First ionization energy
- neodymium: 5.53 eV
- Cf: 6.28 eV
- silicon: 8.15 eV
- promethium: 5.58 eV
- iodine: 10.45 eV
- magnesium: 7.65 eV
- ytterbium: 6.25 eV
- actinium: 5.38 eV
- chlorine: 12.97 eV
- lithium: 5.39 eV